Within PET-OMAD-S (machine-learned potential), Hf2ZrC2N in P3m1, no. 156 is found to have a formation energy from the elements of -1.4 eV per atom.
CsTl4Cl5 in P4/m, no. 83 was studied in DFT-PBE, where its calculated electronic band gap equals 3.0 eV.
Within r2SCAN+rVV10, Cs2TeSe4 in C2/m is found to have a volume of 35 Å^3/atom.
Tb3Fe2N5 in Immm, no. 71 was studied in DFT (r2SCAN), where its formation energy from the elements equals -1.3 eV per atom.
Sr2NbMoO6 in I4/m, no. 87 was studied in r2SCAN+U, where its formation energy from the elements equals -3.0 eV per atom.
Within DFT (r2SCAN), a sheet of ZrNCl is found to have a calculated minimum vertical band gap of 2.260 eV.
BiAsO4 in I-4, no. 82 (at 1 GPa) was studied in DFT-PBEsol (remark: doubtful), where its volume equals 21 Å^3/atom. When BiAsO4 (P21/c) at ambient pressure is measured, the volume is 13.35 Å³/atom (diffraction).
AuAg2In in P3m1 was studied in DFT-PBEsol, where its bulk modulus K equals 105 GPa.
IrSn2 in Fm-3m was studied in DFT (r2SCAN), where its solar absorptivity of a planar surface equals 41 %, its −ε′/ε″ (633 nm) equals 0.22, its reflectance R at λ = 633 nm equals 49 %, its T_vis (daylight, 10 nm thick film) equals 37 %, its reflectance difference between polarizations at 633 nm equals 0 points and its avg. imaginary dielectric constant from band-to-band transitions (800–2500 nm) equals 22.3.
Within r2SCAN+rVV10, LiBaSb in Pnma, no. 62 is found to have a volume of 30 Å^3/atom. Measurements on LiBaSb (P63/mmc) find a volume of 31.22 Å³/atom (293 K, diffraction).
Within r2SCAN+rVV10, HgZrTeO6 in P42nm is found to have a bulk modulus K of 179 GPa.
SnSiO4 in I-4 (-3.6% uniaxial strain along [001]) was studied in DFT (r2SCAN), where its energy difference ΔE with respect to the unstrained lattice equals 1.792 meV atom⁻¹ and its axial stress under uniaxial loading (tensile positive) equals -0.753 GPa.
Within DFT (LDA), antifluorite Na2S (+0.8% equibiaxial strain in (001)) is found to have a frequency of the lowest Γ-point optical mode (negative values denote imaginary frequencies) of 193.1 1/cm.
NaPa3O8 in R-3m, no. 166 was studied in optB86b-vdW, where its ρ_calc equals 8.48 g/cm^3.
B5P3As2 in R3m, no. 160 (+3% equibiaxial strain in (0001)) was studied in PBE0, where its calculated minimum vertical band gap equals 3.843 eV.
Within DFT-PBE, α-MoB2 in P6/mmm (at 4 GPa) is found to have a density of states N(E) averaged over approximately E_F ± 0.2 eV of 0.493 states/eV per atom and a Fermi velocity averaged over the Fermi surface of 6.439 10⁵ m/s.